First-principles data

Calculations on Ag2Te2Se in C2/m with optB88-vdW yield an atomic volume of 27.7 A^3/atom.
With HSE06, we obtain for monoclinic La$_{2}$Zn$_{2}$AsP in C2/m an atomic volume of 21.7 A^3/atom.
Calculations on a S-on-Zn antisite ($\mathrm{S_{Zn}}$) in tetragonal zinc thiogallate (ZnGa$_{2}$S$_{4}$) in P$\bar{4}$2m with r2SCAN with HSE06 band edges (remark: further charges may be stable) yield a zero-phonon line energy E$_{ZPL}$ for capture of a hole by the defect with charge -2 of 2.20 eV, an E$_{rel}$ (h⁺ capture at q = -2) of 0.55 eV, a mean phonon energy ħω for hole capture at q = -2 of 25 meV, a classical hole capture barrier from the configuration coordinate diagram (initial charge -2) of 1.23 eV, a peak photon energy emitted if hole capture by the -2 charge state is radiative of 1.65 eV and a luminescence band width at 300 K for capture of a hole by the defect with charge -2 of 0.41 eV.
With r²SCAN, we obtain for monoclinic La$_{2}$Mo$_{2}$C$_{3}$ in C2/m ((100) biaxial strain, ε = +1.5%) a distance from lanthanum to the furthest atom in its first coordination sphere of 2.791 Å and a strain perpendicular to the (100) plane of -1.329 %.
With r²SCAN, we obtain for Sr6Pd2N in P21/c a Pd 4d orbital occupancy per atom of 9.7, an occupied Pd 4d band centre relative to E$_{F}$ of -2.61 eV, a N 2p orbital occupancy per atom of 4.9 and an occupied N 2p band centre relative to E$_{F}$ of -2.06 eV.
With LAK, we obtain for hexagonal Zr$_{4}$HgC$_{2}$Bi in P$\bar{6}$m2 an atomic volume of 19.2 A^3/atom.
Calculations on a P6/mmm YSi$_{2}$(10$\bar{1}$1)/P6$_{3}$/mmc MoS$_{2}$(0001) Schottky contact with r2SCAN+rVV10 with HSE06 band edges (remark: this method failed a lab check: a barrier's change between two metals on one substrate) yield an n-type SBH of 0.337 eV and a p-type SBH of 1.11 eV.
Calculations on non-crystalline B-N-H-C (40 at.% N, 10 at.% H and 5 at.% C, balance B, mass density 2.497 g cm⁻³) with r2SCAN+rVV10 (remark: a learned potential made the glass) yield a phonon heat capacity C$_{v}$(100 K) in the harmonic approximation of 0.145 J/(g K), a phonon heat capacity C$_{v}$(150 K) in the harmonic approximation of 0.316 J/(g K), a phonon heat capacity C$_{v}$(200 K) in the harmonic approximation of 0.507 J/(g K), a phonon heat capacity C$_{v}$(250 K) in the harmonic approximation of 0.698 J/(g K), a phonon heat capacity C$_{v}$(300 K) in the harmonic approximation of 0.878 J/(g K) and a phonon heat capacity C$_{v}$(400 K) in the harmonic approximation of 1.18 J/(g K).
Calculations on SrTa2V2O11 in Cm with r²SCAN yield a formation energy of -2.97 eV/atom.
With r2SCAN+rVV10 with HSE06 band edges, we obtain for Fm$\bar{3}$m NaH(100) grown on F$\bar{4}$3m BeS(110) a band offset VBM(NaH) − VBM(BeS) of -0.03 eV and a band offset CBM(NaH) − CBM(BeS) of 0.78 eV.
Calculations on tetragonal Sr$_{5}$Au$_{2}$In in I4/mcm with r²SCAN yield a shear modulus μ of 12.5 GPa, a Young's modulus (Y) of 32.8 GPa, a Poisson's ratio of 0.31, a mass per unit volume of 5.58 g/cm³, a bulk modulus under hydrostatic loading of 29.1 GPa and a universal anisotropy index (5G_V/G$_{R}$ + K$_{V}$/K$_{R}$ − 6) of 0.38.
Calculations on rhombohedral RbLaO$_{2}$ in R$\bar{3}$m with r²SCAN yield an atomic volume of 19.8 A^3/atom. In the lab, it shows a volume of 19.82 Å³/atom (diffraction).
Calculations on orthorhombic LaSc$_{2}$Si$_{4}$ in Immm (ε$_{biax}$ = -1.5% in the (001) plane, all other strains zero) with vdW-DF-C09 yield a computed E$_{g}$ of 0.00 eV.
Calculations on Co on W's site in Bi2W2O9 in Pbcn with HSE06 yield a trap level E$_{t}$ − E$_{v}$ (2+/+) of 0.56 eV, a trap depth E$_{c}$ − E$_{t}$ (2+/+) of 3.01 eV, a trap level E$_{t}$ − E$_{v}$ (+/3-) of 1.21 eV, a trap depth E$_{c}$ − E$_{t}$ (+/3-) of 2.36 eV, a trap level E$_{t}$ − E$_{v}$ (3-/4-) of 2.07 eV and a trap depth E$_{c}$ − E$_{t}$ (3-/4-) of 1.50 eV.
Calculations on triclinic YAsS$_{4}$ in P$\bar{1}$ (temp. 600 K) with r2SCAN+rVV10 yield a phonon frequency below which 50% of the heat is carried for a grain size of 100 nm of 40 cm⁻¹ and a phonon frequency below which 90% of the heat is carried for a grain size of 100 nm of 126 cm⁻¹.
With r²SCAN, we obtain for orthorhombic Sc$_{6}$Ir$_{5}$Cu in Immm a position of the reflectivity dip of 400 nm and a reflectance R(λ$_{dip}$) of 30 %.
With r²SCAN, we obtain for orthorhombic EuAu$_{2}$ in Imma a shortest Au–Au distance of 2.75 Å and a nearest-neighbour bond length d(Eu–Au) of 3.25 Å.
Calculations on hexagonal Ho$_{2}$Co$_{7}$B$_{3}$ in P6/mmm with r²SCAN yield an average atomic basin volume of holmium from Bader analysis of 14.1 Å3, an average atomic basin volume of cobalt from Bader analysis of 11.9 Å3 and an average atomic basin volume of boron from Bader analysis of 8.3 Å3.
With r²SCAN, we obtain for hexagonal Ce$_{3}$MnGaS$_{7}$ in P6$_{3}$ an n-type DOS effective mass of 37 m_e, an effective density of states in the conduction band at 300 K of 5.6e+21 cm⁻³, an energy separation to the next conduction band of the same spin of 0.00 eV, a hole DOS mass m$_{dh}$ of 32 m_e, a 300 K effective density of valence-band states N$_{V}$ of 4.6e+21 cm⁻³ and a separation of the two highest valence bands in the VBM spin channel of 0.00 eV.
With PBEsol, we obtain for 15R-ZnS in R3m (+3% biaxial strain in the (0001) plane) (remark: doubtful: a label or description may not fit the structure that was computed) a computed E$_{g}$ of 1.90 eV. In the lab, unstrained ZnS (sphalerite, F-43m) shows a band gap of 3.6 eV.
Calculations on orthorhombic La$_{3}$EuO$_{4}$Cl$_{4}$ in Pmm2 with r²SCAN yield an electron effective mass along a of 3.0 m_e.
Calculations on NbZn2Ga in P4/mmm with r²SCAN yield an elastic constant C$_{11}$ of 255 GPa, an elastic constant C$_{12}$ of 91.2 GPa, an elastic constant C$_{13}$ of 81.8 GPa, an elastic constant C$_{33}$ of 243 GPa, an elastic constant C$_{44}$ of 94.8 GPa and an elastic constant C$_{66}$ of 92.1 GPa.
Calculations on TiO(SeO4) in Pnma with r²SCAN yield a mean Bader charge on titanium atoms of 2.40 e, a mean Bader charge on selenium atoms of 3.12 e and a mean Bader charge on oxygen atoms of -1.11 e.
Calculations on monoclinic Cs$_{4}$AgAuI$_{2}$ in P2/m with r2SCAN+rVV10 yield an I 5p orbital occupancy per atom of 5.7 and a normalized first moment of the occupied I 5p projected density of states about the VBM of -2.15 eV.